At the r2SCAN with spin–orbit coupling level, Th2N2Te [I4/mmm] shows an undoped a-axis Seebeck coefficient at 900 K of 587 μV/K and a Seebeck coefficient along c at zero doping and T = 900 K of 814 μV/K.
According to WC, RhPt2Al2 [Cmmm] has a density of states within about 0.4 eV of the Fermi energy of 0.271 states/eV per atom.
At the r2SCAN+rVV10 level, a-(SnO2)0.66(MgO)0.25(SiO2)0.09 (remark: a learned potential made the glass; this method failed its lab check; its conductivities tend to be low) shows a κAF(100 K) of 0.424 W m⁻¹ K⁻¹, a κAF(150 K) of 0.576 W m⁻¹ K⁻¹, a κAF(200 K) of 0.682 W m⁻¹ K⁻¹, a κAF(250 K) of 0.755 W m⁻¹ K⁻¹, a κAF(400 K) of 0.870 W m⁻¹ K⁻¹ and a κAF(500 K) of 0.905 W m⁻¹ K⁻¹.
According to r²SCAN, FeCo4Al3 [P4/mmm] has a Fe–Co nearest-neighbor distance of 2.43 Å and a Co–Al nearest-neighbor distance of 2.45 Å.
According to HSE, trigonal Y3SbSe2 [P-3m1] has a theoretical electronic band gap of 0.00 eV.
At the r2SCAN+U level, tetragonal Ca2MnF6 [P42/mnm] shows a Nv at 300 K of 1.1e+21 per cm³, an E(VB) − E(VB−1) in the spin channel of the valence-band maximum of 0.00 eV and a ΔE to VB top of opposite spin of 2.87 eV.
At the PBE+U level, hexagonal K3LuMn2O7 [P63/mmc] shows a cell length a of 5.922 Å and a lattice parameter c of 15.12 Å.
In experiments on LaB6 (Pm-3m), the bulk modulus is 163.2 GPa (single crystal, 300 K, derived from measured elastic constants, sound velocity). According to r²SCAN, cubic LaB6 [Pm-3m] has an incompressibility of 181 GPa.
According to r2SCAN+rVV10, a-(HfO2)0.829(Al2O3)0.105(SiO2)0.066 (remark: a learned potential made the glass) has a density of 8.135 g/cm3, a Young's modulus (Y) of 144.954 GPa, a cation coordination number (mean) of 5.907, a mean nearest-neighbour bond distance of 2.045 Å and a formation energy of -3.573 eV atom⁻¹.
According to r2SCAN+rVV10, orthorhombic SrCa2Se3 [Immm] has an electric field gradient (EFG) Vzz at strontium nuclei of -1.55 ×10²¹ V/m², an asymmetry parameter η of the Sr EFG tensor of 0.70, a Sr quadrupolar coupling constant CQ (absolute value) of 11.4 MHz, a max. NQR freq. (Sr) of 1.82 MHz, an electric field gradient (EFG) Vzz at calcium nuclei of 0.49 ×10²¹ V/m² and an asymmetry parameter η of the Ca EFG tensor of 0.43.
At the r²SCAN level, CuGaO [P4/nmm] shows a density of 6.84 g/cm3, a formation energy ΔEcp relative to the most competing phases of 297 meV per atom, an atomization energy per atom of 4.10 eV atom⁻¹ and a N(EF) of 0.04 per eV per atom.
At the r²SCAN level, CdIn5O8 [F-43m] shows a magnetization M of 0.00 μ_B/atom.
At the HSE level, monoclinic RbMgInP2 [C2/m] shows a theoretical electronic band gap of 1.78 eV.
At the HSE level, substitutional Sb on the Si site in orthorhombic SrTiSi2O7 [Cmcm] (site fraction 1/8) shows a substitutional energy of 6.88 eV.
According to r2SCAN+rVV10, ScN (100) [Fm-3m] covered by SiC (110) [F-43m], coincidence cell 2 has an interfacial work of separation of 2.39 J/m2, a minimum distance across the interface d_min of 1.88 Å and an interface dipole Δ of 2.59 eV.
At the r²SCAN level, trigonal AgZnAl [P3m1] shows a Zn–Al nearest-neighbor distance of 2.71 Å and an Ag–Zn nearest-neighbor distance of 2.76 Å.
At the r2SCAN+rVV10 level, triclinic C16H16O4S [P-1] shows an E_above_hull of 175 meV per atom, an atomization energy per atom of 4.98 eV atom⁻¹ and a density of 1.50 g/cm3.
According to HISS, Ca3Ag2Ga [P4/mmm] (-1% biaxial strain in the (100) plane) has a theoretical electronic band gap of 0.00 eV.
At the r²SCAN level, monoclinic U2RhGa3 [Cm] shows an average vacancy-set energy of 1.29 eV.
At the r2SCAN+rVV10 level, a-As49Te51 (at.%) (remark: a learned potential made the glass) shows a density of 5.36 g/cm3.
At the r²SCAN level, CaFe2O4-type SrIn2O4 shows a u_rms(O) along a at 298 K of 0.079 Å, an rms displacement u_rms of O along [010] at T = 298 K of 0.073 Å and a u_rms,∥c(O, 298 K) of 0.077 Å.
According to r²SCAN, tetragonal MnCoPt2 [P4/mmm] has a mean Bader basin volume V_Bader of Mn of 9.7 Å^3, a mean Bader basin volume V_Bader of Co of 10.6 Å^3 and a mean Bader basin volume V_Bader of Pt of 18.1 Å^3.
Experimentally, PtS2 (P-3m1) has a volume of 18.26 Å³/atom (diffraction). At the r2SCAN+rVV10 level, 1T-PtS2 shows a volume per atom of 18.7 Å^3/atom.
At the r²SCAN level, monoclinic Mn2RhS4 [C2/m] shows a volume per atom of 16.8 Å^3/atom.
At the r²SCAN level, MgPd3O6 [Cmmm] shows a band gap pressure coefficient of 11.6 meV/GPa, a theoretical band gap volume deformation potential of -2.25 eV, a theoretical volume deformation potential of the minimum direct band gap of -2.14 eV and a B of 194 GPa.
At the MS-B86bl level, monoclinic CdZnHg2Se3Te [Cm] (remark: doubtful: it includes the strain energy of another functional's geometry) shows a formation energy of -0.33 eV atom⁻¹.
At the r2SCAN with HSE06 band edges level, substitutional C on the O site in cubic Ba4Sb6O19 [I23] (24f (0.02, 0.29, 0.66)) shows a (+4/+2) level relative to the valence band maximum of 0.16 eV, a (+4/+2) level's depth below the conduction band minimum of 2.62 eV, a (+2/+1) level relative to the valence band maximum of 1.44 eV and a (+2/+1) level's depth below the conduction band minimum of 1.33 eV.
At the PET-MAD-S 1.6 (machine-learned potential) level, trigonal Ti2S [P-3m1] shows a formation energy of -1.15 eV atom⁻¹.
According to r2SCAN+U, Ba2Mo3O10 [C2/m] has a formation energy of -2.45 eV atom⁻¹.
According to r2SCAN+U, triclinic Sr3Cr2O8 [P-1] has an E_above_hull of 0.0 meV per atom and a density of 4.55 g/cm3.
According to r²SCAN, rhombohedral Ag3Sc3ZrS8 [R-3m] has an electric field gradient (EFG) Vzz at zirconium nuclei of 1.38 ×10²¹ V/m², an asymmetry parameter η of the Zr EFG tensor of 0.00, a Zr quadrupolar coupling constant CQ (absolute value) of 5.88 MHz and a max. NQR freq. (Zr) of 1.76 MHz.
At the r2SCAN+rVV10 with HSE06 band edges level, a missing N atom in orthorhombic C6H7N3O3 [P212121] (lattice site 4a (0.19 0.93 0.87), host decomposition products as atomic reservoirs) (remark: Its formation energy is below zero at every Fermi level, so either the crystal takes up this defect in bulk, or a competing phase that would limit it isn't listed) shows a defect formation energy E^f for a mid-gap Fermi level of -1.54 eV.